Simulation summary

Ru2Ti2CN [No. 44]
functional: DFT-PBEsol
formation energy from the elements: -0.5 eV atom⁻¹

L10 PtCo [No. 123]
functional: AM05
lowest ω_opt(Γ) (< 0 if imaginary): 179.7 cm^-1

ZnSnSi2O6 [C2/c]
functional: DFT (r2SCAN)
computed minimum direct band gap with spin-orbit coupling: 3.67 eV

FePd5Pt6 [Cmmm]
functional: DFT (r2SCAN)
Vzz at the Fe nucleus: -0.83 ×10²¹ V/m²
asymmetry parameter of the electric field gradient at Fe: 0.70

WAs2 (tungsten diarsenide) [No. 12], Co_W, sublattice concentration 1/12
functional: PBEsol+DMFT
largest local d moment surviving at long times in the paramagnet: 0.158 μB
largest instantaneous d-electron local moment: 1.383 μB

ZnPdCa3 [No. 11]
functional: DFT (r2SCAN)
ε1 at 633 nm: -8.8
imaginary permittivity ε″ at 633 nm: 8.2

BaAuAl2 [R-3m]
functional: DFT (r2SCAN)
hyperbolic window width: 0.00 eV
interband ε2 averaged over 800–2500 nm: 19

Tl5AsSe [No. 11]
functional: r2SCAN+rVV10
Vzz at the As nucleus: -4.04 ×10²¹ V/m²
asymmetry parameter of the electric field gradient at As: 0.39
size of the As NMR quadrupolar coupling CQ: 30.4 MHz
highest nuclear quadrupole resonance frequency of arsenic: 15.6 MHz
Vzz at the Se nucleus: -3.55 ×10²¹ V/m²
asymmetry parameter of the electric field gradient at Se: 0.80

Sm(IO3)3 (samarium iodate) [No. 14], Er_Sm
functional: r2SCAN with HSE06 band edges
remark: 4f levels left out
transition level ε(0/2-) measured from the VBM: 3.68 eV
transition level ε(0/2-) measured down from the CBM: 1.31 eV

cubic gallium phosphide
functional: AFQMC
bulk elastic modulus: 92 GPa
measured: bulk modulus = 88.7 GPa

AgLa3O6 [No. 10], Eu_La, Wyck. 2n, x/a = 0.39, y/b = 0.5, z/c = 0.23
functional: r2SCAN with HSE06 band edges
remark: further charges may be stable
transition level ε(1+/0) measured from the VBM: 0.63 eV
transition level ε(1+/0) measured down from the CBM: 1.83 eV

Pd3CaBa2O6 [No. 69], F_O, Wyckoff site 32p, x = 0.19, y = 0.12, z = 0.4, growth conditions that most favour this defect
functional: r2SCAN with HSE06 band edges
remark: further charges may be stable
energy of defect formation with the Fermi level at the gap centre: 2.01 eV

GaRhRuSc [No. 47]
functional: DFT (r2SCAN)
remark: metallic, and in good metals electrons carry most of the heat
bulk-to-shear modulus ratio: 2.30
compressional wave velocity: 5.66 km s⁻¹
vt: 2.97 km s⁻¹
average sound speed v_avg: 3.32 km s⁻¹
Debye temperature TD: 403 K
glass limit of κ_lat: 1.1 W/mK

YAg2Cs3F9 [No. 164]
functional: DFT (r2SCAN)
plasma frequency: 0.52 eV
Fermi velocity vF (rms): 0.94 ×10⁵ m/s
interconnect figure of merit ρλ: 206 ×10⁻¹⁶ Ω m²
min. plasma freq.: 0.30 eV
maximum Drude plasma frequency: 0.59 eV
ρλ along the most favorable axis: 168 ×10⁻¹⁶ Ω m²

ZrCdSi2O7 [No. 5], -4.5% strain applied along the [100] axis
functional: BEEF-vdW
remark: doubtful
hole effective mass (harmonic mean over directions): 2.013 m0

dehydroxylated pyrophyllite (Al2Si4O11) [No. 2], Vac_O, 1a (0, 0, 0)
functional: r2SCAN+rVV10 with HSE06 band edges
number of unpaired electrons in the +2 charge state: 0.00
number of unpaired electrons in the +1 charge state: 1
number of unpaired electrons in the 0 charge state: 0.00
number of unpaired electrons in the -1 charge state: 1

Pd4ZrSb [No. 65]
functional: DFT (r2SCAN)
interband ε2 averaged over 800–2500 nm: 17

Pt4Ac2LiSi3 [No. 115]
functional: DFT (r2SCAN)
ε1 at 633 nm: -1.3
imaginary permittivity ε″ at 633 nm: 13

InAu4Ba2Si3 [No. 115]
functional: DFT (r2SCAN)
ε2^inter(3 eV): 10
ε2^inter(5 eV): 6.5

In3Y9N2 [No. 164], Pb_In (site 2 of 2), sublattice concentration 1/6
functional: hybrid DFT (HSE06)
substitution energy: 0.1 eV

Rb2PdH4 [P42/mnm]
functional: DFT (r2SCAN)
Froehlich coupling parameter of the electron polaron: 5.05
electron polaron binding energy: 127 meV
mean LO phonon frequency ωLO: 23 meV

BaGeSe3 [No. 14]
functional: r2SCAN+rVV10
energy separation ΔE to the next valence band: 0.00 eV

GaCa3N [No. 221]
functional: hybrid DFT (HSE06)
average volume per atom: 23 Å^3/atom

PtSn2TaS8 [No. 156], in the unit cell of TaSn2PtSe8
functional: r2SCAN+rVV10
average nearest-neighbour interatomic distance: 2.541 Å
average nearest-neighbor distance at the 3-coordinate S site: 2.541 Å

ZnAgAsO4 [No. 82], Li_Zn, host decomposition products as atomic reservoirs
functional: r2SCAN with HSE06 band edges
remark: further charges may be stable
formation energy in the 0 charge state with the Fermi level at the valence band maximum: 0.97 eV
formation energy in the -1 charge state with the Fermi level at the valence band maximum: 2.30 eV

TiLaGe3 [No. 194]
functional: DFT (r2SCAN)
per-atom electron population of the occupied La(5d) states: 2.1
occupied La 5d band center relative to the Fermi level: -3.30 eV
per-atom electron population of the occupied La(4f) states: 0.2
occupied La 4f band center relative to the Fermi level: -1.62 eV
per-atom electron population of the occupied Ti(3d) states: 3.0
occupied Ti 3d band center relative to the Fermi level: -1.82 eV

K2AuBr2Cl2 [Fmmm]
functional: r2SCAN+rVV10
size of the Br NMR quadrupolar coupling CQ: 267 MHz
highest nuclear quadrupole resonance frequency of bromine: 133 MHz
Vzz at the Cl nucleus: 16.4 ×10²¹ V/m²
asymmetry parameter of the electric field gradient at Cl: 0.13
size of the Cl NMR quadrupolar coupling CQ: 32.3 MHz
highest nuclear quadrupole resonance frequency of chlorine: 16.2 MHz

Nb4Ta3C2N5 [No. 156]
functional: hybrid DFT (HSE06)
electronic density of states near the Fermi level (within about 0.4 eV): 0.292 states/eV per atom

AlTi4SiN2 [No. 187]
functional: PET-MAD-S 1.6 (machine-learned potential)
C44: 146.6 GPa
νH: 0.201
longitudinal sound speed in the polycrystalline material: 8.299 km s⁻¹
polycrystalline shear wave velocity: 5.077 km s⁻¹
Debye temperature from elastic constants: 713.9 K

Cs2Mg3MoF12 [C2/m]
functional: r2SCAN+U
density of states effective mass for electrons: 15 m0
effective density of states in the conduction band at 300 K: 1.5e+21 cm⁻³
E(next same-spin CB) − E(lowest CB): 3.44 eV
energy separation to the opposite-spin conduction band minimum: 1.11 eV
hole mass: 46 m0
hole density-of-states effective mass: 14 m0

Pb2RaSe3 [No. 71]
functional: r2SCAN+rVV10
formation energy from the elements: -1.2 eV atom⁻¹

(010) MoAgF6 surface [No. 2], F-terminated, with 2 F beneath
functional: r2SCAN+U
specific surface energy: 0.1 J m-2